Calculated properties

Calculations on V4SnC2Se (space group P-6m2, #187) with PBEsol+DMFT yield an electronic heat capacity coefficient γ of 18.288 mJ/(mol K²).
Calculations on MgMn2C (space group R3m, #160) with PBEsol+DMFT yield an electronic heat capacity coefficient γ of 53.60 mJ/(mol K²).
With r²SCAN+U, we obtain for LiV2O4 (space group R-3m, #166) an energy above hull of 25 meV/atom, a states at Fermi level of 0.07 per eV per atom, an unenhanced Sommerfeld coefficient of 1.19 mJ/(mol K²) and a density of 4.11 g/cm³. Experiment gives LiV2O4 (Fd-3m) a Sommerfeld coefficient of 427 mJ/(mol K²) (extrapolated to 0 K, by heat-pulse calorimetry, on a polycrystal).
Calculations on MoNi15Zn4 (space group P4/mmm) with r²SCAN yield an energy above hull of 13 meV/atom, a cohesive energy of 4.17 eV/atom, a states at Fermi level of 0.61 per eV per atom, an unenhanced Sommerfeld coefficient of 28.8 mJ/(mol K²) and a density of 9.25 g/cm³.
Calculations on RhPt (space group R-3m, #166) with r²SCAN yield an energy above hull of 26 meV/atom, a cohesive energy of 5.56 eV/atom, a states at Fermi level of 1.64 per eV per atom, an unenhanced Sommerfeld coefficient of 7.74 mJ/(mol K²), a density of 17.05 g/cm³ and a formation energy with spin-orbit coupling of -0.013 eV/atom.
Calculations on Cs2CuAmCl6 (space group Fm-3m, #225) with r²SCAN+rVV10 yield an energy above hull of 11 meV/atom, a cohesive energy of 3.68 eV/atom, a states at Fermi level of 0.39 per eV per atom, an unenhanced Sommerfeld coefficient of 9.3 mJ/(mol K²), a density of 4.60 g/cm³ and a formation energy with spin-orbit coupling of -2.071 eV/atom.
With r²SCAN, we obtain for Y3RuGa (space group Fmmm, #69) an energy above hull of 46 meV/atom, a cohesive energy of 4.76 eV/atom, a states at Fermi level of 0.49 per eV per atom, an unenhanced Sommerfeld coefficient of 5.75 mJ/(mol K²) and a density of 6.10 g/cm³.
With r²SCAN, we obtain for Zr2Au (space group C2/m) an energy above hull of 78 meV/atom, a cohesive energy of 5.31 eV/atom, a states at Fermi level of 0.76 per eV per atom, an unenhanced Sommerfeld coefficient of 5.34 mJ/(mol K²), a density of 9.97 g/cm³ and a formation energy with spin-orbit coupling of -0.395 eV/atom.
Calculations on La4CuO7 (space group C2/m, #12) with PBEsol+DMFT yield an electronic heat capacity coefficient γ of 2.50 mJ/(mol K²).
Calculations on YAmN2 (space group R-3m) with r²SCAN yield an energy above hull of 29 meV/atom, a cohesive energy of 5.60 eV/atom, a states at Fermi level of 0.49 per eV per atom, an unenhanced Sommerfeld coefficient of 4.60 mJ/(mol K²), a density of 9.89 g/cm³ and a formation energy with spin-orbit coupling of -1.658 eV/atom.
With r²SCAN+U, we obtain for manganotantalite (MnTa2O6) an isochoric heat capacity (50 K) of 25.2 J/(mol K), an isochoric heat capacity (100 K) of 71.1 J/(mol K), an isochoric heat capacity (200 K) of 135.0 J/(mol K), an isochoric heat capacity (298 K) of 169.2 J/(mol K), an isochoric heat capacity (600 K) of 207.0 J/(mol K) and an isochoric heat capacity (1000 K) of 217.8 J/(mol K).
Calculations on Y2Zr3Ge4 (space group P2_1/c, #14) with r²SCAN yield an energy above hull of 0.0 meV/atom, a cohesive energy of 5.52 eV/atom, a states at Fermi level of 0.61 per eV per atom, an unenhanced Sommerfeld coefficient of 12.87 mJ/(mol K²) and a density of 6.53 g/cm³.